Crystal  Symmetry  System  Functional  Remark  Result  experiment
ZTO glass (Zn:Sn = 70:30)  -  -  r2SCAN+rVV10  a learned potential made the glass  Cahill-Pohl minimum thermal conductivity at 300 K 0.97 W/(m K); Cahill-Pohl minimum thermal conductivity at high temperature 1.1 W/(m K); longitudinal speed of sound 5.24 km/s; transverse speed of sound 2.59 km/s  -
CuNa2PS4  I-4  at the lattice parameters of Ag2CuPS4  DFT-LDA  -  computed smallest direct gap 2.426 eV  -
CdAsP  I212121  -  r2SCAN with HSE06 band edges  -  p type limit above valence band 0.00 eV; n type limit below conduction band -0.36 eV  -
Np2BaRb2O7  I4/mmm  -  r2SCAN meta-GGA  -  energy of formation -3.0 eV/atom  -
Ba3OS2  P-3m1  -  r2SCAN and r2SCAN+rVV10  -  electronic permittivity 4.42; ionic permittivity 20.7; refractive index 2.10; birefringence 0.016; reflectance below the gap 0.126; electronic polarisability 21.5 Å³ per formula unit  -
silicon dioxide  C2221  pressure: 6 GPa  HSE06 hybrid DFT  -  computed smallest direct gap 7.836 eV  SiO2 (P42/mnm) at ambient pressure: optical gap 8.75 eV (single crystal, 290 K, optical absorption threshold)
C16H10CdN6S2  P-1  -  r2SCAN+rVV10  -  gap slope with pressure 2.9 meV/GPa; computed gap slope with log volume -0.05 eV; computed least direct gap slope with log volume 0.09 eV; hydrostatic bulk modulus 15.7 GPa  -
GaInS3  Cmc21  -  r2SCAN+rVV10  -  hole mass (along b) 0.58 m_e; hole mass (along a) 1.1 m_e; hole mass (along c) 2.6 m_e  -
NiFeTi2Sb2(10-11) surface  R3m  Sb termination above Ti and Ni, from the bulk band edges  r2SCAN meta-GGA  -  surface ionization energy 4.9 eV  -
MnZr3Sc3As2  P-62m  -  r2SCAN meta-GGA  -  absorption of a small sphere in water (400 to 700 nm) 16 μm²/μm³; absorption of a small sphere in water (700 to 1350 nm) 5.2 μm²/μm³  -
GaPtRhMn  Pmmm  -  r2SCAN meta-GGA  -  energy of formation -0.7 eV/atom  -
AlCaO2  I41/a  -  r2SCAN meta-GGA  -  net moment 0.0 μB/atom  -
AgPd12Hf3  P4/mmm  -  r2SCAN meta-GGA  -  mean interband ε2 from 800 to 2500 nm 18  -
SnCoNb half-Heusler  -  -  HSE06 hybrid DFT  -  computed band gap 1.4 eV  -
K2TlMoCl8  P2/m  -  r2SCAN+U+rVV10  -  computed band gap 1.5 eV  -
In2Sr3P4  Pnnm  -  HSE06 hybrid DFT  -  computed least direct gap 1.33 eV  -
La8GeSe3S4  R-3m  -  r2SCAN+rVV10  -  colour CIELAB (L*) 56; colour CIELAB (a*) 5; colour CIELAB (b*) 4; colour CIELAB (C*) 6  -
LaPb4Te5(001) surface  I4/mmm  -  r2SCAN meta-GGA  -  work function 3.2 eV  -
LiAsO3  C2/c  -  r2SCAN meta-GGA  -  elastic constant (C11) 95.0 GPa; elastic constant (C12) 21.8 GPa; elastic constant (C13) 31.1 GPa; elastic constant (C22) 73.5 GPa; elastic constant (C23) 49.5 GPa; elastic constant (C33) 148 GPa  -
Sr2AgIn3Al4  P-4m2  -  r2SCAN meta-GGA  -  interband ε2 (0.5 eV) 28; interband ε2 (0.75 eV) 31; interband ε2 (1 eV) 18; interband ε2 (1.25 eV) 24; interband ε2 (1.5 eV) 24; interband ε2 (2 eV) 28  -
cubic CsPbF3(110)/rhombohedral GaBO3(10-14) interface  -  -  r2SCAN+rVV10 with HSE06 band edges  -  valence offset (film less substrate) 2.63 eV  -
ZnRh2Co  P4/mmm  -  r2SCAN meta-GGA  -  interband ε2 (3 eV) 13; interband ε2 (5 eV) 5.4  -
Y4LaAs5  C2/m  -  r2SCAN+rVV10  -  interband ε2 (0.5 eV) 0.44; interband ε2 (0.75 eV) 2.7; interband ε2 (1 eV) 9.3; interband ε2 (1.25 eV) 10; interband ε2 (1.5 eV) 11; interband ε2 (2 eV) 9.8  -
SnZn2GeN4  I-4  -  r2SCAN meta-GGA  -  computed least direct gap 1.16 eV; computed band gap with spin-orbit coupling 1.16 eV  -
MgB2C2  Pnnm  -  SOGGA  -  volume 9 Å³/atom  -
wurtzite-stannite Cu2MgSiS4(110)/rhombohedral La2GeI2(0001) interface  -  -  r2SCAN+rVV10 with HSE06 band edges  -  valence offset (film less substrate) -0.16 eV; conduction offset (film less substrate) 2.31 eV  -
Fe2Pr  Fd-3m  -  HSE06 hybrid DFT  doubtful: the run may have ended in a false, metastable or unconverged electronic or spin state  density of states within about 0.2 eV of the Fermi level 0.889 states/eV per atom; spin polarisation near the Fermi level -54.09 %; largest spin moment on one atom 2.700 μB  -
SnCuF5  C2/c  -  r2SCAN meta-GGA  -  energy above hull 95 meV/atom; cohesive energy 3.86 eV/atom; density 4.45 g/cm³; formation energy with spin-orbit coupling -2.207 eV/atom  -
Mg(0001)–1L ZrSe3 interface  -  -  r2SCAN+rVV10 with HSE06 band edges  the sheet didn't stay whole; this method failed a lab check: a barrier's change between two contacts, against spectra  electron barrier 0.148 eV; hole barrier 1.08 eV  -
W2SSe2Te  P3m1  biaxially strained by -0.8% in the (0001) plane  HSE06+D3  -  computed band gap 1.3 eV  -
InLa2F2  I4/mmm  -  r2SCAN meta-GGA  -  mean interband ε2 from 800 to 2500 nm 8.6  -
In2TeSe2  C2/m  at a temperature of 300 K  r2SCAN+rVV10  -  frequency below which heat is carried in 100 nm grains (50%) 41 cm-1; frequency below which heat is carried in 100 nm grains (90%) 80 cm-1  -